Computed values

At the r2SCAN level, Hf4Si2CP in P-3m1 (remark: doubtful) shows a lattice parameter c of 13.20 Å.
According to PBEsol, MnFeAl2 in P4/mmm (biaxial ε_∥ = +1%, (100) plane) has a lattice parameter c of 5.968 Å, a density ρ of 5.624 g cm⁻³, a mean NN distance of 2.478 Å, a shortest Al nearest-neighbour distance of 2.444 Å, a maximum distance from Al to its first-shell neighbors of 2.881 Å and a lattice strain Δd/d_0 of the (100) planes of -0.807 %.
At the HSE06 level, BeZn4S3Te2 in R3m (biaxial ε_∥ = +2%, (10-10) plane) shows a lattice parameter c of 49.93 Å, a density ρ of 4.525 g cm⁻³, a mean NN distance of 2.399 Å, a shortest Zn nearest-neighbour distance of 2.352 Å, a maximum distance from Zn to its first-shell neighbors of 2.649 Å and a lattice strain Δd/d_0 of the (10-10) planes of -1.536 %.
According to HSE06, Fr2NaLiSe2 in P-4m2 (uniaxial strain ε = +1.5% along [100]) has a lattice parameter c of 8.161 Å, a density ρ of 5.304 g cm⁻³, a mean NN distance of 3.129 Å, a shortest Na nearest-neighbour distance of 2.846 Å, a maximum distance from Na to its first-shell neighbors of 2.870 Å and an average lateral strain of -0.474 %.
At the r2SCAN level, Pd8CuAuIn6 in I4/mmm (uniaxial strain ε = -0.5% along [100]) shows a lattice parameter c of 25.28 Å, a density ρ of 11.11 g cm⁻³, a mean NN distance of 2.782 Å, a shortest Au nearest-neighbour distance of 2.751 Å, a maximum distance from Au to its first-shell neighbors of 3.263 Å and an average lateral strain of 0.197 %.
As measured, Ti2Ga (P63/mmc) has a = 4.51, c = 5.5 Å (B8_2). According to PBEsol, Ti2Ga in P63/mmc has a lattice parameter c of 5.384 Å.
At the r2SCAN level, Sc5RhPd4 in P4/mmm (biaxial ε_∥ = -2%, (100) plane) shows a lattice parameter c of 16.09 Å, a density ρ of 7.197 g cm⁻³, a mean NN distance of 2.821 Å, a shortest Rh nearest-neighbour distance of 2.795 Å, a maximum distance from Rh to its first-shell neighbors of 2.795 Å and a lattice strain Δd/d_0 of the (100) planes of 2.417 %.
At the PBEsol level, Sc6Ru4FeCo in P4/mmm (+2% uniaxial strain along [100]) shows a lattice parameter c of 18.74 Å, a density ρ of 6.949 g cm⁻³, a mean NN distance of 2.721 Å, a shortest Ru nearest-neighbour distance of 2.707 Å, a maximum distance from Ru to its first-shell neighbors of 3.214 Å and an average lateral strain of -0.542 %.
Experimentally, unstrained Nb5Se4 (Ti5Te4 type, I4/m) has a = 9.871, c = 3.453 Å. At the r2SCAN level, Nb5Se4 in I4/m (uniaxial strain ε = -1.5% along [100]) shows a lattice parameter c of 3.456 Å, a density ρ of 7.625 g cm⁻³, a mean NN distance of 2.635 Å, a shortest Nb nearest-neighbour distance of 2.594 Å, a maximum distance from Nb to its first-shell neighbors of 2.883 Å and an average lateral strain of 0.594 %.
Experiment gives unstrained SrWO4 (I41/a) c = 11.932 Å (X-ray powder diffraction). Experiment gives unstrained SrWO4 (tetragonal, I41/a) a density of 6.372 g/cm³ (X-ray). At the HSE06 level, scheelite strontium tungstate (biaxial ε_∥ = -1.2%, (110) plane) shows a lattice parameter c of 11.86 Å, a density ρ of 6.327 g cm⁻³, a mean NN distance of 1.915 Å, a shortest Sr nearest-neighbour distance of 2.567 Å, a maximum distance from Sr to its first-shell neighbors of 2.655 Å and a lattice strain Δd/d_0 of the (110) planes of 0.980 %.
According to HSE06, BaScSiF in P4/nmm (-1.5% biaxial strain in the (100) plane) has a lattice parameter c of 9.233 Å, a density ρ of 3.861 g cm⁻³, a mean NN distance of 2.671 Å, a shortest Ba nearest-neighbour distance of 2.656 Å, a maximum distance from Ba to its first-shell neighbors of 2.693 Å and a lattice strain Δd/d_0 of the (100) planes of 0.837 %.
When unstrained SrBi2O6 (P-31m) is measured, a = 5.541, c = 5.34 Å (diffraction). According to r2SCAN, SrBi2O6 in P-31m (uniaxial strain ε = +2% along [11-20]) has a lattice parameter c of 5.334 Å, a density ρ of 6.857 g cm⁻³, a mean NN distance of 2.166 Å, a shortest O nearest-neighbour distance of 2.115 Å, a maximum distance from O to its first-shell neighbors of 2.134 Å and an average lateral strain of -0.766 %.